With r²SCAN, we obtain for half-Heusler FeTiTe a theoretical VBM–CBM gap of 1.28 eV.
With B3LYP, we obtain for monoclinic RbInS2 [C2/c] a theoretical VBM–CBM gap of 3.29 eV.
With HSE, we obtain for a random alloy of Al0.75Sc0.25F3 [R-3c] a theoretical VBM–CBM gap of 9.12 eV.
With r²SCAN, we obtain for Ru2VSi [Fm-3m] a theoretical VBM–CBM gap of 0.00 eV.
With r²SCAN, we obtain for cubic Fe3Sn [Pm-3m] a theoretical VBM–CBM gap of 0.00 eV.
Calculations on BaHo2NiO5 [Immm] with r²SCAN+U (remark: 4f levels left out) yield a theoretical VBM–CBM gap of 2.71 eV.
Calculations on α-La2W2O9 with r²SCAN yield a theoretical VBM–CBM gap of 3.47 eV.
With HSE12, we obtain for orthorhombic Ca2ScC3 [Immm] a theoretical VBM–CBM gap of 0.00 eV.
When CaTe (Fm-3m) is measured, the optical gap is 4.1 eV. With GGA-PBEsol, we obtain for rock-salt CaTe a theoretical VBM–CBM gap of 1.36 eV.
With r²SCAN, we obtain for SrAu4S3 [Pnma] a theoretical VBM–CBM gap of 0.91 eV.
With HSE, we obtain for In3Sc2Os [P4/mmm] a theoretical VBM–CBM gap of 0.00 eV.
Calculations on monoclinic Ti2PtS4Se2 [C2/m] (on the lattice of Sn2PtS4Se2) with HSE06+D3(BJ) yield a theoretical VBM–CBM gap of 0.45 eV.
With HSE, we obtain for cubic GeSi7 [P-43m] (+1.2% uniaxial strain along [111]) a theoretical VBM–CBM gap of 0.95 eV.
Calculations on rhombohedral K2MnU3O12 [R-3m] with HSE yield a theoretical VBM–CBM gap of 3.03 eV.
Calculations on tetragonal MnCu3Al4 [P4/mmm] with HISS yield a theoretical VBM–CBM gap of 0.00 eV.
Calculations on triclinic Mg2Pd5Pt4 [P-1] with r²SCAN yield a theoretical VBM–CBM gap of 0.00 eV.
Calculations on orthorhombic NdPmAl2O6 [Imm2] with HSE (remark: 4f levels left out) yield a theoretical VBM–CBM gap of 5.29 eV.
Calculations on tetragonal Sc2Mg2Ag [I4/mmm] with r²SCAN yield a theoretical VBM–CBM gap of 0.00 eV.
With r²SCAN, we obtain for Ca3Pd2 [Immm] (on the lattice of Ca3Ag2) a theoretical VBM–CBM gap of 0.00 eV.
Calculations on tetragonal Be2SiS4 [I-4] with HSE yield a theoretical VBM–CBM gap of 3.54 eV.
With MS2, we obtain for tetragonal AgIn4AlSe8 [P-42m] a theoretical VBM–CBM gap of 0.76 eV.
Calculations on orthorhombic Ba5Sb9 [Fdd2] with HSE yield a theoretical VBM–CBM gap of 0.00 eV.
With r²SCAN, we obtain for tetragonal FeCo2InN [P4/mmm] a theoretical VBM–CBM gap of 0.00 eV.
With LDA, we obtain for the (0 1 0) surface plane of orthorhombic Al3PAs2 [Imm2] (6.0 Å film) a theoretical VBM–CBM gap of 0.49 eV.